Task: estimate the SOGGA result for In3GaAl4As8 (Cm).
Answer: computed widest band gap in the vicinity of the Fermi level 0.690 eV and computed electronic gap between occupied and empty levels 0.690 eV

Task: estimate the DD-RSH-CAM result for a substitutional Si impurity at the N site (Si_N) (site 6 of 8) in ZnN6 (C2, #5) (1 in 48).
Answer: computed widest band gap in the vicinity of the Fermi level 4.284 eV, computed electronic gap between occupied and empty levels 4.284 eV, total magnetic moment per cell 1 Bohr magnetons and highest spin magnetic moment among all atomic sites 0.304 Bohr magnetons

Q: What does HISS give for Cd2HgZnS4 (I-4)?
A: The computed widest band gap in the vicinity of the Fermi level is 2.294 eV and the computed electronic gap between occupied and empty levels is 2.294 eV.

Task: estimate the mBJ result for Ba2SrTi3O9 (Cmm2, #35).
Answer: computed widest band gap in the vicinity of the Fermi level 2.735 eV and computed electronic gap between occupied and empty levels 2.735 eV

Task: estimate the HSE06 result for MgZn2S3 (P63mc).
Answer: computed widest band gap in the vicinity of the Fermi level 3.584 eV and computed electronic gap between occupied and empty levels 3.584 eV

Task: estimate the HSE06 result for Sn2SSe (R3m).
Answer: computed widest band gap in the vicinity of the Fermi level 0.543 eV and computed electronic gap between occupied and empty levels 0.543 eV

Q: What does PBEsol give for a neutral C vacancy defect (Vac_C) in β-NiC2O4 (28-atom cell) (remark: not the ground state)?
A: The computed widest band gap in the vicinity of the Fermi level is 0.315 eV and the computed electronic gap between occupied and empty levels is 0.315 eV.

Measurements on undoped GaAs0.25Sb0.75 (alloy, F-43m) find a band gap of 0.68 eV (polycrystal, 300 K, optical).
Q: What does HSE06 give for a substitutional Al impurity at the Ga site (Al_Ga) (site 2 of 6) in ordered GaAs0.25Sb0.75 (Cm, #8) (6.25% Al)?
A: The computed widest band gap in the vicinity of the Fermi level is 0.734 eV and the computed electronic gap between occupied and empty levels is 0.734 eV.

When undoped Sn2TiO4 (P42/mbc) is measured, the band gap is 1.5 eV (powder, surface photovoltage spectroscopy).
Task: estimate the LAK result for a substitutional Lu impurity at the Ti site (Lu_Ti) in Sn2TiO4 (P42/mbc, #135) (1 in 4).
Answer: computed widest band gap in the vicinity of the Fermi level 1.100 eV and computed electronic gap between occupied and empty levels 0.000 eV

Task: estimate the r2SCAN result for a neutral Al vacancy defect (Vac_Al) in LiAlSi (F-43m, #216) (48-atom cell).
Answer: computed widest band gap in the vicinity of the Fermi level 0.271 eV and computed electronic gap between occupied and empty levels 0.000 eV

Q: What does r2SCANh give for a neutral Cd vacancy defect (Vac_Cd) (next to 2 Se and 2 Te) in ordered Cd0.6Zn0.4Se0.8Te0.2 (Imm2, #44) (30-atom cell)?
A: The computed widest band gap in the vicinity of the Fermi level is 1.437 eV and the computed electronic gap between occupied and empty levels is 1.437 eV.

Task: estimate the r2SCAN result for CdSn3O4 (P21/m, #11).
Answer: computed widest band gap in the vicinity of the Fermi level 0.258 eV and computed electronic gap between occupied and empty levels 0.258 eV